First-principles data

Formula & Space group & System & Functional & Result & experimental value \\
\hline
delafossite CoPdO2 & R-3m & - & PBEsol+DMFT & electronic heat capacity coefficient γ 1.396 mJ/(mol K²) & Sommerfeld coefficient 1.28 mJ/(mol K²) \\
NbCo5 & Cmmm & - & PBEsol+DMFT & electronic heat capacity coefficient γ 58.644 mJ/(mol K²) & - \\
ZnSrSb2 & P4/nmm, no. 129 & - & r²SCAN+rVV10 & energy above hull 0.0 meV/atom; cohesive energy 2.99 eV/atom; states at Fermi level 0.13 per eV per atom; unenhanced Sommerfeld coefficient 1.20 mJ/(mol K²); density 6.00 g/cm³; formation energy with spin-orbit coupling -0.688 eV/atom & - \\
Sn2Zn2SbP3 & C2, no. 5 & - & r²SCAN+rVV10 & isochoric heat capacity (50 K) 57.6 J/(mol K); isochoric heat capacity (100 K) 112.0 J/(mol K); isochoric heat capacity (200 K) 164.8 J/(mol K); isochoric heat capacity (298 K) 182.4 J/(mol K); isochoric heat capacity (600 K) 195.2 J/(mol K); isochoric heat capacity (1000 K) 197.6 J/(mol K) & - \\
FeAlB2O6 & R-3, no. 148 & - & r²SCAN+U & vibrational entropy (50 K) 2 J/(mol K); vibrational entropy (100 K) 14 J/(mol K); vibrational entropy (200 K) 60 J/(mol K); vibrational entropy (298 K) 110 J/(mol K); vibrational entropy (600 K) 235 J/(mol K); vibrational entropy (1000 K) 348 J/(mol K) & - \\
B2 CoGa & Pm-3m & +2.4% uniaxial strain along [001] & PBEsol+DMFT & electronic heat capacity coefficient γ 4.830 mJ/(mol K²) & - \\
ZnCaBaSb2 & Cmc2_1, no. 36 & - & r²SCAN+rVV10 & isochoric heat capacity (50 K) 58.5 J/(mol K); isochoric heat capacity (100 K) 98.0 J/(mol K); isochoric heat capacity (200 K) 117.0 J/(mol K); isochoric heat capacity (298 K) 121.0 J/(mol K); isochoric heat capacity (600 K) 124.0 J/(mol K); isochoric heat capacity (1000 K) 124.5 J/(mol K) & - \\
Al5CoHf & P4/mmm, no. 123 & - & PBEsol+DMFT & electronic heat capacity coefficient γ 6.146 mJ/(mol K²) & - \\
CuDyS2 & Pnma, no. 62 & - & r2SCAN meta-GGA & vibrational entropy (50 K) 18.4 J/(mol K); vibrational entropy (100 K) 50.0 J/(mol K); vibrational entropy (200 K) 101.6 J/(mol K); vibrational entropy (298 K) 137.6 J/(mol K); vibrational entropy (600 K) 204.4 J/(mol K); vibrational entropy (1000 K) 254.8 J/(mol K) & - \\
Ag2BiSnSe4 & R3m & - & r2SCAN meta-GGA & energy above hull 72 meV/atom; cohesive energy 2.93 eV/atom; states at Fermi level 0.44 per eV per atom; unenhanced Sommerfeld coefficient 8.32 mJ/(mol K²); density 7.28 g/cm³; formation energy with spin-orbit coupling -0.228 eV/atom & - \\
Sr2Pt2Zn3 & C2/m & - & r2SCAN meta-GGA & energy above hull 17 meV/atom; cohesive energy 3.44 eV/atom; states at Fermi level 0.40 per eV per atom; unenhanced Sommerfeld coefficient 6.58 mJ/(mol K²); density 8.34 g/cm³; formation energy with spin-orbit coupling -0.655 eV/atom & - \\
In3TiZr4 & I4/mmm, no. 139 & - & r2SCAN meta-GGA & energy above hull 17 meV/atom; cohesive energy 4.67 eV/atom; states at Fermi level 0.81 per eV per atom; unenhanced Sommerfeld coefficient 15.28 mJ/(mol K²); density 7.27 g/cm³ & - \\
Au3F8 & P2_1/c, no. 14 & - & r²SCAN+rVV10 & vibrational entropy (50 K) 48 J/(mol K); vibrational entropy (100 K) 117 J/(mol K); vibrational entropy (200 K) 230 J/(mol K); vibrational entropy (298 K) 317 J/(mol K); vibrational entropy (600 K) 491 J/(mol K); vibrational entropy (1000 K) 626 J/(mol K) & - \\
double perovskite IrLa2LiO6 & - & - & r2SCAN meta-GGA & vibrational entropy (50 K) 19 J/(mol K); vibrational entropy (100 K) 61 J/(mol K); vibrational entropy (200 K) 148 J/(mol K); vibrational entropy (298 K) 221 J/(mol K); vibrational entropy (600 K) 376 J/(mol K); vibrational entropy (1000 K) 498 J/(mol K) & - \\
RhFeMnSi & F-43m, no. 216 & - & r2SCAN meta-GGA & energy above hull 120 meV/atom; cohesive energy 4.92 eV/atom; states at Fermi level 0.37 per eV per atom; unenhanced Sommerfeld coefficient 3.48 mJ/(mol K²); density 8.23 g/cm³ & - \\
cubic RuSrO3 & - & - & PBEsol+DMFT & electronic heat capacity coefficient γ 38.430 mJ/(mol K²) & RuSrO3 (Pnma): Sommerfeld coefficient 33 mJ/(mol K²) \\
AlGaAs2 & P3m1, no. 156 & - & DFT (PBEsol) & lowest optical phonon at the zone centre (negative if imaginary) 61.41 cm⁻¹; mean linear thermal expansion coefficient at 300 K 4.673 10⁻⁶/K; thermal expansion coefficient across the c axis at 300 K 4.701 10⁻⁶/K; thermal expansion coefficient along the c axis at 300 K 4.616 10⁻⁶/K; mean Grüneisen parameter at 300 K 0.600; heat capacity at constant pressure at 300 K 90.92 J/(mol K) & - \\
Ru2Gd2O7 & Fd-3m, no. 227 & - & r2SCAN meta-GGA & specific heat at 300 K 0.349 J/(g K); electrons part of heat capacity 1 J/(mol K) & - \\
ZrSe2 & P2_1/m, no. 11 & - & PET-OMAD-S (machine-learned potential) & lowest optical phonon at the zone centre (negative if imaginary) 76.57 cm⁻¹; mean linear thermal expansion coefficient at 300 K 9.096 10⁻⁶/K; mean Grüneisen parameter at 300 K 1.041; heat capacity at constant pressure at 300 K 71.79 J/(mol K); entropy at 298.15 K 105.99 J/(mol K) & - \\
InV8Nb3 & P3m1, no. 156 & - & r2SCAN meta-GGA & energy above hull 76 meV/atom; cohesive energy 4.93 eV/atom; states at Fermi level 1.00 per eV per atom; unenhanced Sommerfeld coefficient 28.2 mJ/(mol K²); density 7.28 g/cm³ & - \\
Sc4SnBiN2 & P-6m2 & - & r2SCAN meta-GGA & energy above hull 137 meV/atom; cohesive energy 5.24 eV/atom; states at Fermi level 0.51 per eV per atom; unenhanced Sommerfeld coefficient 9.60 mJ/(mol K²); density 6.42 g/cm³; formation energy with spin-orbit coupling -1.330 eV/atom & - \\
Co3PdSc4 & R-3m, no. 166 & - & PBEsol+DMFT & electronic heat capacity coefficient γ 18.424 mJ/(mol K²) & - \\
Co3IrNb2 & R-3m, no. 166 & lattice parameters set to Zr2IrCo3 values & PBEsol+DMFT & electronic heat capacity coefficient γ 32.862 mJ/(mol K²) & - \\
Ir12NiMn3 & P4/mmm, no. 123 & - & r2SCAN meta-GGA & energy above hull 43 meV/atom; cohesive energy 6.39 eV/atom; states at Fermi level 0.90 per eV per atom; unenhanced Sommerfeld coefficient 34.1 mJ/(mol K²); density 19 g/cm³; formation energy with spin-orbit coupling -0.164 eV/atom & - \\
HfZnBa2S5 & Cmc2_1, no. 36 & - & r²SCAN+rVV10 & isochoric heat capacity (50 K) 68.4 J/(mol K); isochoric heat capacity (100 K) 135.9 J/(mol K); isochoric heat capacity (200 K) 191.7 J/(mol K); isochoric heat capacity (298 K) 208.8 J/(mol K); isochoric heat capacity (600 K) 220.5 J/(mol K); isochoric heat capacity (1000 K) 223.2 J/(mol K) & - \\
Mg2LaCa & Fm-3m, no. 225 & - & r2SCAN meta-GGA & energy above hull 0.0 meV/atom; cohesive energy 2.48 eV/atom; states at Fermi level 1.01 per eV per atom; unenhanced Sommerfeld coefficient 9.52 mJ/(mol K²); density 3.00 g/cm³ & - \\
InNiIrSc & F-43m, no. 216 & - & PBEsol+DMFT & electronic heat capacity coefficient γ 6.324 mJ/(mol K²) & - \\
IrCo3Hf4 & R-3m, no. 166 & - & r2SCAN meta-GGA & energy above hull 0.0 meV/atom; cohesive energy 6.44 eV/atom; states at Fermi level 0.40 per eV per atom; unenhanced Sommerfeld coefficient 7.44 mJ/(mol K²); density 13.72 g/cm³; formation energy with spin-orbit coupling -0.604 eV/atom & - \\
(1 0 1) Co5Si surface & P4/mmm, no. 123 & 5.0-Å-thick slab & PBEsol+DMFT & electronic heat capacity coefficient γ 139.38 mJ/(mol K²) & - \\
Sc4B3Bi & P-6m2, no. 187 & - & PET-OMat, harmonic, on a structure that the potential relaxed and DFT didn't & ratio of the lowest phonon gap's upper edge to its lower (1 if there is no gap) by a learned potential 1.07; zero-point energy by a learned potential 58.5 meV per atom; vibrational entropy at 298 K by a learned potential 186.4 J/(mol K) & - \\
HfTiAs & I4/mmm & - & PBEsol+DMFT & electronic heat capacity coefficient γ 3.873 mJ/(mol K²) & - \\
ZrNbN2 & Pmmn & - & PBEsol+DMFT & electronic heat capacity coefficient γ 3.988 mJ/(mol K²) & - \\